With DFT-PBEsol, we obtain for TiMoN in P3m1 a lowest optical phonon at the zone centre (negative if imaginary) of 200.1 cm⁻¹, a resistivity from phonons at 300 K (in the basal plane) of 16.88 μΩ cm, a resistivity from phonons at 300 K (along c) of 14.30 μΩ cm, an electron-phonon coupling constant λ of 0.366 and an electrons' mean free path at 300 K of 7.533 nm.
With DFT-HSE06, we obtain for ScBiPo3 in C2/m a theoretical band gap of 0.67 eV.
With DFT-r2SCAN, we obtain for ScBe3B2 in P6/mmm an energy of formation of -0.09 eV/atom.
With HSE06+D3, we obtain for ZnSe in P4/nmm an energy of formation of -0.64 eV/atom. Measurements on ZnSe (F-43m) find a formation enthalpy of -170.3 kJ/mol.
With DFT-PBE, we obtain for B2 TiRu (ε_biax = +1% in the (001) plane) a density of states within about 0.2 eV of the Fermi level of 0.270 states/eV per atom, a mean Fermi velocity of 6.495 10⁵ m/s, a Drude plasma energy (mean over directions) of 4.875 eV, a Drude plasma energy (in the basal plane) of 4.859 eV, a Drude plasma energy (along c) of 4.908 eV and a resistivity times mean free path, ρλ (mean over directions) of 14.82 10⁻¹⁶ Ω m².
With DFT-r2SCAN, we obtain for Zn6GeO8 in Fm-3m a net moment of 0.00 μB/atom.
Calculations on CuI:Li (30% CuBr, [Li] = 10^15 cm⁻³, growth temperature 250 °C, anion share 0.85) with VASP (PBEsol with hybrid band edges) yield a log10 of the holes per cm³ of 18.52 and a log10 of the compensating charge per cm³ of 17.64.
With r2SCAN+rVV10, we obtain for CaI2 in Pnnm a density of 4.02 g/cm³, an energy above competing phases of 34 meV/atom and a cohesive energy of 3.52 eV/atom. In experiments on CaI2 (P-3m1), the cohesive energy is 227.5 kcal/mol (298 K). In experiments on CaI2 (hexagonal, P-3m1), the density is 3.96 g/cm³.
With DFT-PBEsol, we obtain for Ir2RhAg in P3m1 a lowest optical phonon at the zone centre (negative if imaginary) of 68.00 cm⁻¹, a resistivity from phonons at 300 K (in the basal plane) of 7.510 μΩ cm, a resistivity from phonons at 300 K (along c) of 11.31 μΩ cm, an electron-phonon coupling constant λ of 0.333 and an electrons' mean free path at 300 K of 7.838 nm.
Calculations on antifluorite Rb2Se in Fm-3m with DFT-PBEsol yield a volume of 41.7 Å³/atom. In the lab, it shows a volume of 42.97 Å³/atom (diffraction).
With r2SCAN+U, we obtain for FeO in P42/m a net moment of 0.00 μB/atom.
Calculations on ZrSnO4 in I41/amd with DFT-PBEsol yield a lowest optical phonon at the zone centre (negative if imaginary) of 44.13 cm⁻¹.